Reported measurements

Researchers measured Gd2SnS5 (Pbam, 16 atoms per cell, single crystal, 293 K, single-crystal X-ray diffraction) and found that its volume of the unit cell is 333.7 Å³.
When C9H10N2O2 (P1, Z = 2, 100 K, diffraction) is measured, the volume of the unit cell is 427.6 Å³.
When CeRu2P2 (I4/mmm, 10 atoms per cell) is measured, the volume of the unit cell is 165.6 Å³.
When TbMnO3 (orthorhombic distorted perovskite, Pnma, Z = 4, 300 K, Pbnm setting, diffraction) is measured, the volume of the unit cell is 228.8 Å³.
When Ti2O (hexagonal, P-3m1, Z = 1) is measured, the volume of the unit cell is 36.74 Å³.
Researchers measured Pr5Ni6In11 (Cmmm, 44 atoms per cell) and found that its volume of the unit cell is 935.2 Å³.
When Ca2N (R-3m, hexagonal axes, 9 atoms per cell, powder diffraction) is measured, the volume of the unit cell is 217.2 Å³.
When FeB (Pnma, Z = 4, 300 K, diffraction) is measured, the volume of the unit cell is 65.85 Å³.